Calculated properties

Q: What does DFT (r2SCAN) give for GaAl2Sb3 (Imm2)?
A: The lowest optical phonon at the zone centre (negative if imaginary) is 61.60 cm⁻¹, the mean linear thermal expansion coefficient at 300 K is 5.312 10⁻⁶/K, the mean Grüneisen parameter at 300 K is 0.673, the heat capacity at constant pressure at 300 K is 138.78 J/(mol K) and the entropy at 298.15 K is 204.54 J/(mol K).

Task: estimate the PBEsol+DMFT result for PdSn2 (Fm-3m) (uniaxial strain ε = -1.5% along [001]).
Answer: electronic heat capacity coefficient γ 2.775 mJ/(mol K²)
Measurements on PdSn2 (I41/acd) find a Sommerfeld coefficient of 5.13 mJ/(mol K²) (at low temperatures, from the heat capacity, on a single crystal).

Task: estimate the PBEsol+DMFT result for FeRh2Al3 (P4/mmm).
Answer: electronic heat capacity coefficient γ 8.490 mJ/(mol K²)

Task: estimate the DFT (r2SCAN) result for Ca4YMg5 (P4/mmm).
Answer: energy above hull 17 meV/atom, cohesive energy 2.19 eV/atom, states at Fermi level 0.75 per eV per atom, unenhanced Sommerfeld coefficient 17.8 mJ/(mol K²) and density 2.01 g/cm³